{"compound": "Pu2CeBa3O9", "space_group": "P-3m1, trigonal", "method": "HSE06", "theoretical smallest direct band-gap energy Eg,dir [eV]": 3.19}
{"compound": "Mn2CaAs2", "space_group": "P-3m1, trigonal", "system": "temp. 300 K", "method": "r2SCAN", "phonon thermal conductivity along the a axis [W/mK]": 7.8, "lattice thermal conductivity along [010] [W/mK]": 7.8, "κ_lat (c axis) [W/mK]": 5.4}
{"compound": "CaZrB2O6", "space_group": "R-3, rhombohedral", "system": "temp. 600 K", "method": "r2SCAN", "lattice thermal conductivity along the a axis within a single 100 nm grain [W/mK]": 3.5, "b-axis lattice thermal conductivity of a single 100 nm grain [W/mK]": 3.5, "c-axis κph within one 100 nm crystallite [W/mK]": 2.1}
{"compound": "Pnma Ni2Si(001)/P21/m HfS3(001) stack", "method": "r2SCAN+rVV10 with HSE06 band edges", "remark": "this method failed a lab check: a barrier's change between two metals on one substrate", "Schottky barrier to the conduction band [eV]": 0.28, "Schottky barrier to the valence band [eV]": 1.66}
{"compound": "La6Sb3Se2S", "space_group": "C2/m, monoclinic", "method": "r2SCAN+rVV10", "remark": "metallic, and in good metals electrons carry most of the heat", "ratio of bulk to shear moduli (K/G)": 1.80, "longitudinal elastic wave velocity (vl) [km s⁻¹]": 4.31, "transverse sound velocity [km s⁻¹]": 2.44, "vm [km s⁻¹]": 2.71, "ΘD [K]": 257, "minimal lattice thermal conductivity (k_min) [W/mK]": 0.52}
{"compound": "RuFe2Sc6", "space_group": "Immm, orthorhombic", "method": "r2SCAN", "magnetization M [μB/atom]": 0.00}
{"compound": "MnTi7Ge4", "space_group": "C2/m, monoclinic", "method": "r2SCAN", "remark": "without LO-TO splitting", "highest-frequency Γ mode without LO–TO splitting [cm^-1]": 371}
{"compound": "C4H8CdF4MoN2O4", "space_group": "P3221, trigonal", "method": "r2SCAN+rVV10", "average volume per atom [Å^3/atom]": 10.4, "measured": "volume 10.88 Å³/atom (153 K, diffraction)"}
{"compound": "ZrxTh1−xGe2 (x = 0.75)", "space_group": "Cmcm, orthorhombic", "system": "substitutionally disordered alloy", "method": "r2SCAN", "mean Zr–Ge NN distance [angstrom]": 2.95, "mean Th–Ge NN distance [angstrom]": 3.05}
{"compound": "Y2CeTl3S6", "space_group": "C2/m, monoclinic", "method": "r2SCAN+rVV10", "electron effective mass m* [mₑ]": 3.10}
{"compound": "Zr2PdIrCu2In2", "space_group": "P-4m2", "method": "HSE06", "average volume per atom [Å^3/atom]": 17.1}
{"compound": "Sn2Sc5Ge2", "space_group": "Cmce, orthorhombic", "method": "r2SCAN", "density of states at the Fermi level with spin-orbit coupling [per eV per atom]": 0.35}
{"compound": "A15 AuV3", "space_group": "Pm-3n, cubic", "method": "r2SCAN", "Im ε_inter at ħω = 0.5 eV": 69, "Im ε_inter at ħω = 0.75 eV": 60, "Im ε_inter at ħω = 1 eV": 45, "Im ε_inter at ħω = 1.25 eV": 44, "Im ε_inter at ħω = 1.5 eV": 42, "Im ε_inter at ħω = 2 eV": 32}
{"compound": "Sc2InAl", "space_group": "Cmmm", "method": "r2SCAN", "mean atoms-in-molecules (AIM) basin volume for Sc [Å³]": 13.3, "mean atoms-in-molecules (AIM) basin volume for In [Å³]": 29.9, "mean atoms-in-molecules (AIM) basin volume for Al [Å³]": 26.8}
{"compound": "Nb4VRu", "space_group": "P4/mmm", "method": "PBEsol", "electrical resistivity at 300 K [micro-ohm cm]": 15.9}
{"compound": "Mn2Se3", "space_group": "R-3m, rhombohedral", "method": "r2SCAN+rVV10", "theoretical bandgap [eV]": 0.00}
{"compound": "Zr3NbC4", "space_group": "R-3m", "system": "dilute Y solute", "method": "r2SCAN", "yttrium heat of solution [eV]": -0.59, "solution energy of Y at the solubility limit [eV]": 0.55, "volume change per Y solute atom [Å³]": 8.4}
{"compound": "InMoIr2", "space_group": "P4/mmm, tetragonal", "method": "r2SCAN", "mean atoms-in-molecules (AIM) basin volume for Ir [Å³]": 18.1, "mean atoms-in-molecules (AIM) basin volume for Mo [Å³]": 12.4, "mean atoms-in-molecules (AIM) basin volume for In [Å³]": 14.4}
{"compound": "SnZnCu2S4", "space_group": "I-42m, tetragonal", "system": "holes", "method": "HSE06 + SOC", "thermoelectric power (TEP) at 300 K with doping of 1e+18 per cubic centimetre [μV/K]": 556, "thermoelectric power (TEP) at 300 K with doping of 1e+19 per cubic centimetre [μV/K]": 361, "thermoelectric power (TEP) at 300 K with doping of 1e+20 per cubic centimetre [μV/K]": 184, "thermoelectric power (TEP) at 300 K with doping of 1e+21 per cubic centimetre [μV/K]": 64}
{"compound": "Ca3Tl3SeS2Cl3", "space_group": "Cm", "method": "r2SCAN+rVV10", "remark": "without LO-TO splitting", "highest-frequency Γ mode without LO–TO splitting [cm^-1]": 255}
{"compound": "MnH2I2", "space_group": "C2/m, monoclinic", "method": "r2SCAN+U+rVV10", "electron effective mass m* [mₑ]": 1.20}
{"compound": "Li2SeI6", "space_group": "R-3", "system": "sheet, 3 layers", "method": "HSE06+D3", "cleavage energy [J/m2]": 0.15}
{"compound": "C21H14N2O", "space_group": "P21, monoclinic", "method": "r2SCAN+rVV10", "hull distance [meV atom⁻¹]": 165, "cohesive energy (E_coh) [eV atom⁻¹]": 5.50, "ρ [g cm⁻³]": 1.39}
{"compound": "Ni2SeS", "space_group": "Cmm2, orthorhombic", "system": "temp. 300 K", "method": "r2SCAN", "cubic-to-harmonic force ratio in percent at classical thermal displacements": 26, "percent of heat-carrying phonon scattering due to four-phonon processes": 7, "wave-like tunneling share of κL in percent": 4}
{"compound": "GaIn4RhSc", "space_group": "P4/mmm, tetragonal", "method": "r2SCAN", "absolute value of the nuclear quadrupole coupling constant of gallium [MHz]": 12.6, "max. NQR freq. (Ga) [MHz]": 6.28}
{"compound": "Au2Pd8S", "space_group": "P-1, triclinic", "method": "r2SCAN", "DOS(EF) [per eV per atom]": 0.50}
{"compound": "PuU2Rb3S6", "space_group": "C2/m, monoclinic", "method": "r2SCAN+rVV10", "DOS(EF) [per eV per atom]": 0.24}
{"compound": "Ca2MgAs2", "space_group": "Cmc21", "system": "Cr on Mg's site, in the growth that favours it most", "method": "r2SCAN+rVV10 with HSE06 band edges", "formation energy with the Fermi level at midgap [eV]": 0.55}
{"compound": "In7Ir2Y", "space_group": "I4/mmm, tetragonal", "method": "r2SCAN", "bare intraband plasma frequency ħω_p [eV]": 5.02, "lowest unscreened intraband plasma energy over electric-field directions [eV]": 4.59, "energy of the lowest plasmon mode [eV]": 12.86, "−ε1/ε2 at 633 nm": 0.07, "solar absorptivity of the opaque material [%]": 39, "luminous transmittance T_lum for a 10 nm thin film [%]": 25}
{"compound": "AgNb5", "space_group": "Cmmm, orthorhombic", "system": "uniaxial strain ε = +1.6% along [001]", "method": "r2SCAN", "longest Ag bond length in the first coordination shell [angstrom]": 3.425, "mean lateral strain ε_lat [%]": -0.594}
{"compound": "cubic BaF2", "space_group": "Fm-3m", "system": "O on F's site", "method": "r2SCAN with HSE06 band edges", "zero-phonon line for hole capture in charge state -1 [eV]": 4.46, "relaxation energy for hole capture in charge state -1 [eV]": 1.32, "⟨ħω⟩ (h⁺ capture, initial q = -1) [meV]": 28, "lower bound to the Huang-Rhys S factor for hole capture at a centre in charge state -1": 46.9, "classical barrier ΔEb for non-radiative hole capture in the -1 charge state [eV]": 1.88, "PL peak position for radiative hole capture by the -1 charge state [eV]": 3.14}
{"compound": "AlGaZn6Ba2", "space_group": "C2/m, monoclinic", "method": "r2SCAN", "ΔEf [eV atom⁻¹]": -0.23}